Computed values

When Pd2CuS4 in Cmmm is calculated with DFT (r2SCAN), the field gradient Vzz (Cu) is -1.91 ×10²¹ V/m², the field gradient's asymmetry (Cu) is 0.03, the quadrupole coupling size (Cu) is 10.2 MHz and the highest NQR line (Cu) is 5.09 MHz.

We ran DFT (r2SCAN) on tetragonal TiBaO3 and found that its field gradient Vzz (Ba) is -0.86 ×10²¹ V/m², its field gradient's asymmetry (Ba) is 0.00, its quadrupole coupling size (Ba) is 4.89 MHz, its highest NQR line (Ba) is 2.45 MHz, its field gradient Vzz (Ti) is 1.87 ×10²¹ V/m² and its field gradient's asymmetry (Ti) is 0.00. Measurements on it find a quadrupole coupling of 2.8 MHz (for Ba, for ¹³⁷Ba, at room temperature).

When ZnAu2Pt in P4/mmm is calculated with DFT (r2SCAN), the field gradient Vzz (Zn) is 2.28 ×10²¹ V/m², the field gradient's asymmetry (Zn) is 0.00, the quadrupole coupling size (Zn) is 6.72 MHz and the highest NQR line (Zn) is 2.02 MHz.

We ran DFT (r2SCAN) on Ni8ScLa3 in R3m and found that its field gradient Vzz (Sc) is -0.22 ×10²¹ V/m², its field gradient's asymmetry (Sc) is 0.00, its quadrupole coupling size (Sc) is 1.19 MHz and its highest NQR line (Sc) is 0.255 MHz.

We ran DFT (r2SCAN) on GaHf2N in P6_3/mmc and found that its field gradient Vzz (Hf) is 5.64 ×10²¹ V/m², its field gradient's asymmetry (Hf) is 0.00, its quadrupole coupling size (Hf) is 459 MHz, its highest NQR line (Hf) is 98.4 MHz, its field gradient Vzz (Ga) is -14.7 ×10²¹ V/m² and its field gradient's asymmetry (Ga) is 0.00.

When InZr5Sb3 in P6_3/mcm is calculated with DFT (r2SCAN), the field gradient Vzz (In) is 5.93 ×10²¹ V/m², the field gradient's asymmetry (In) is 0.00, the quadrupole coupling size (In) is 111 MHz, the highest NQR line (In) is 18.4 MHz, the field gradient Vzz (Sb) is 1.95 ×10²¹ V/m² and the field gradient's asymmetry (Sb) is 0.89.

We ran DFT (r2SCAN) on GaCaSrGeN in P2_1/m and found that its field gradient Vzz (Ge) is -2.68 ×10²¹ V/m², its field gradient's asymmetry (Ge) is 0.50, its quadrupole coupling size (Ge) is 12.7 MHz, its highest NQR line (Ge) is 2.08 MHz, its field gradient Vzz (N) is -2.22 ×10²¹ V/m² and its field gradient's asymmetry (N) is 0.88.

We ran DFT (r2SCAN) on Cu2RhMg in P4/mmm and found that its field gradient Vzz (Cu) is 5.06 ×10²¹ V/m², its field gradient's asymmetry (Cu) is 0.19, its quadrupole coupling size (Cu) is 26.9 MHz and its highest NQR line (Cu) is 13.5 MHz.

We ran r2SCAN+U on PtCuCaO4 in Imma and found that its field gradient Vzz (Ca) is -1.30 ×10²¹ V/m², its field gradient's asymmetry (Ca) is 0.08, its quadrupole coupling size (Ca) is 1.29 MHz, its highest NQR line (Ca) is 0.276 MHz, its field gradient Vzz (Cu) is -14.3 ×10²¹ V/m² and its field gradient's asymmetry (Cu) is 0.22.

We ran DFT (r2SCAN) on ordered K1.5Na0.5AmO3 in C2/c and found that its field gradient Vzz (Na) is 0.95 ×10²¹ V/m², its field gradient's asymmetry (Na) is 0.17, its quadrupole coupling size (Na) is 2.38 MHz and its highest NQR line (Na) is 1.20 MHz.

We ran r2SCAN+rVV10 on Sn3Te2S in Immm and found that its field gradient Vzz (Te) is -4.19 ×10²¹ V/m², its field gradient's asymmetry (Te) is 0.44, its field gradient Vzz (S) is 2.63 ×10²¹ V/m², its field gradient's asymmetry (S) is 0.19, its quadrupole coupling size (S) is 4.41 MHz and its highest NQR line (S) is 2.22 MHz.

We ran r2SCAN+rVV10 on NpY3Tl4S8 in R-3m and found that its field gradient Vzz (Y) is 1.93 ×10²¹ V/m² and its field gradient's asymmetry (Y) is 0.15.

We ran r2SCAN+rVV10 on Hg2TlRbSe4 in I222 and found that its field gradient Vzz (Rb) is 1.75 ×10²¹ V/m², its field gradient's asymmetry (Rb) is 0.29, its quadrupole coupling size (Rb) is 5.65 MHz, its highest NQR line (Rb) is 2.87 MHz and its field gradient Vzz (Tl) is 2.14 ×10²¹ V/m².

We ran DFT (r2SCAN) on VCo2Ni5 in Fmm2 and found that its field gradient Vzz (V) is -1.60 ×10²¹ V/m², its field gradient's asymmetry (V) is 0.95, its quadrupole coupling size (V) is 2.02 MHz, its highest NQR line (V) is 0.390 MHz, its field gradient Vzz (Co) is 1.22 ×10²¹ V/m² and its field gradient's asymmetry (Co) is 0.99.

When Fe6NiPd5 in Immm is calculated with DFT (r2SCAN), the field gradient Vzz (Ni) is 0.45 ×10²¹ V/m², the field gradient's asymmetry (Ni) is 0.68, the quadrupole coupling size (Ni) is 1.75 MHz and the highest NQR line (Ni) is 0.937 MHz.

We ran r2SCAN+rVV10 on C20H12ClO2PS in P-1 and found that its field gradient Vzz (P) is -13.3 ×10²¹ V/m², its field gradient's asymmetry (P) is 0.04, its field gradient Vzz (S) is -22.7 ×10²¹ V/m², its field gradient's asymmetry (S) is 0.75, its quadrupole coupling size (S) is 38.0 MHz and its highest NQR line (S) is 20.7 MHz.

When Sr2Pd5In4 in Fmmm is calculated with DFT (r2SCAN), the field gradient Vzz (Sr) is 2.97 ×10²¹ V/m², the field gradient's asymmetry (Sr) is 0.89, the quadrupole coupling size (Sr) is 21.9 MHz, the highest NQR line (Sr) is 3.40 MHz, the field gradient Vzz (In) is -14.0 ×10²¹ V/m² and the field gradient's asymmetry (In) is 0.43.

We ran DFT (r2SCAN) on AlNi5La12 in Immm and found that its field gradient Vzz (Al) is 0.53 ×10²¹ V/m², its field gradient's asymmetry (Al) is 0.57, its quadrupole coupling size (Al) is 1.90 MHz and its highest NQR line (Al) is 0.539 MHz.

We ran DFT (r2SCAN) on FrIF4 in I4/mcm and found that its field gradient Vzz (F) is 15.0 ×10²¹ V/m² and its field gradient's asymmetry (F) is 0.25.

When LaScAu2 in P4/mmm is calculated with DFT (r2SCAN), the field gradient Vzz (La) is -16.7 ×10²¹ V/m², the field gradient's asymmetry (La) is 0.00, the quadrupole coupling size (La) is 83.0 MHz, the highest NQR line (La) is 17.8 MHz, the field gradient Vzz (Sc) is 2.00 ×10²¹ V/m² and the field gradient's asymmetry (Sc) is 0.00.

When Sm3K9Si12O32F2 in P-1 is calculated with DFT (r2SCAN), the field gradient Vzz (F) is 0.59 ×10²¹ V/m² and the field gradient's asymmetry (F) is 0.81.

We ran DFT (r2SCAN) on CsZnPdF5 in Imma and found that its field gradient Vzz (Cs) is 8.55 ×10²¹ V/m², its field gradient's asymmetry (Cs) is 0.42, its quadrupole coupling size (Cs) is 0.709 MHz, its highest NQR line (Cs) is 0.149 MHz, its field gradient Vzz (Zn) is -1.85 ×10²¹ V/m² and its field gradient's asymmetry (Zn) is 0.34.

We ran DFT (r2SCAN) on AuAgLaSi2 in I-4m2 and found that its field gradient Vzz (Si) is -1.28 ×10²¹ V/m².

When Ba2Pt4AgBi3 in P-4m2 is calculated with r2SCAN+rVV10, the field gradient Vzz (Ba) is -1.42 ×10²¹ V/m², the quadrupole coupling size (Ba) is 8.13 MHz, the highest NQR line (Ba) is 4.11 MHz, the field gradient Vzz (Ag) is 5.30 ×10²¹ V/m² and the field gradient's asymmetry (Ag) is 0.00.